spinel MgSc2Se4 in Fd-3m by r2SCAN+rVV10 → average volume per atom 25 A^3/atom
L12 Pd3Lu by r2SCAN meta-GGA → average volume per atom 17 A^3/atom [measured: volume = 16.43 Å³/atom (diffraction)]
YInIr2O7 in Imma by HISS → average volume per atom 11 A^3/atom
Al4Ga2N3As3 in Cm, +1.6% [100] uniaxial strain by HISS (remark: doubtful: this method may have relaxed the cell to another structure than the given one) → average volume per atom 16 A^3/atom
NbInAl2 in I4/mmm by DFT (PBEsol) → average volume per atom 17 A^3/atom
ordered Cd0.25Hg0.75S0.25Te0.75 in Amm2, (001) biaxial strain, ε = -1% by optPBE-vdW → average volume per atom 34 A^3/atom
Ti2SiC in P4/mmm by PET-MAD-S 1.6 (machine-learned potential) → average volume per atom 13 A^3/atom
penkvilksite-1M (Na2TiSi4O11·2H2O) by r2SCAN meta-GGA → average volume per atom 11 A^3/atom [measured: volume = 11.09 Å³/atom (diffraction)]
BiTlLi4O6 in C2 by r2SCAN meta-GGA → average volume per atom 11 A^3/atom
Mg7La2 in R-3m by r2SCAN+rVV10 → average volume per atom 27 A^3/atom
RhCaPN in P4/nmm by r2SCAN meta-GGA → average volume per atom 15 A^3/atom
Ca4Al6WO16 in I-43m by PBE+U → average volume per atom 16 A^3/atom [measured: volume = 14.85 Å³/atom (diffraction)]